First-principles data

crystal, space group, system, observed, theory, mean atomic volume [A^3/atom]
wurtzstannite ZnCu₂SiSe₄, -, under an applied pressure of 2 GPa, -, MACE-MPA-0 (machine-learned potential), 21.2
PbHgSeTe, R3m, -, -, DFT (PBEsol), 36.0
AgPdPt₂Mg₄, R-3m, -, -, r2SCAN+rVV10+SOC, 15.8
PdV2S6, P-31m, -, -, r2SCAN meta-GGA, 19.2
Hf₂Si, I4/mcm, -, -, DFT (PBEsol), 18.2
OsNb₁₁, Immm, under an applied pressure of 6 GPa, -, HISS, 16.9
Cu₈Ru, I4/mmm, under an applied pressure of 12 GPa, -, DFT (PBEsol), 11.0
Al₄InN₂P₃, R3m, (10-10)-plane biaxial strain: +2%, -, r2SCAN+rVV10, 17.6
AlScN₂, P4/mmm, (001)-plane biaxial strain: +3.6%, -, WC, 10.5
MnZn₂SrF₈, I-4, -, -, r2SCAN+U, 12.9
Hf2CN4, P-3m1, +1% uniaxial strain along [0001], -, r2SCAN meta-GGA, 12.2
CaHfBi2, R3m, -, -, r2SCAN+rVV10, 29.8
BaSi₆N₈, Imm2, -, -, r2SCAN+rVV10, 11.9
Fe3PbSb2, P-6m2, -, -, MACE-MPA-0 (machine-learned potential), 19.2
PbCs₆I₈, R-3, -, -, r2SCAN+rVV10, 51.8
Cr2IrC, R3m, -, -, r2SCAN meta-GGA, 10.8
Sn₇Ru₃, Im-3m, -, "volume 20.46 Å³/atom (293 K, diffraction)", revPBE+D3, 20.3
Ga₃Pt₄HfSr₂, P-4m2, -, -, DFT (PBEsol), 19.8
C₁₃H₁₉ClGeN₂, P-1, -, -, r2SCAN+rVV10, 9.1
Hg₂Zn₂STe₃, Cm, -, -, r2SCAN meta-GGA, 29.6
Co₄MoTi₅, P4/mmm, (001)-plane biaxial strain: +2.25%, -, EAM (force field), 14.9
BAlAs₂, P3m1, -, -, r2SCAN+D3(BJ)-ATM, 18.0
PdRhBa₂, R3m, +1.5% axial strain in the [1-100] direction, -, DFT (PBEsol), 35.9
TiAl₂InO₆, Pna2₁, -, -, r2SCAN+U, 10.7
TcCu₂TlCl₈, P-1, -, -, r2SCAN+U+rVV10, 24.4
VLaS₄, I4₁/a, -, -, DFT (PBEsol), 22.8
PdPtTi₂, P4/mmm, -, -, r2SCAN meta-GGA, 15.3
AlZnCsP₂, C2/m, -, -, HSE06 hybrid DFT, 26.1
TaW4Mo, P-1, -, -, SevenNet-l3i5 (machine-learned potential), 16.3
UCo₂N₂, P2₁/c, -, -, r2SCAN meta-GGA, 11.7
Ba8NiAu3, C222, -, -, r2SCAN meta-GGA, 48.4
CuNi, Pm-3m, -, -, DFT (PBEsol), 10.8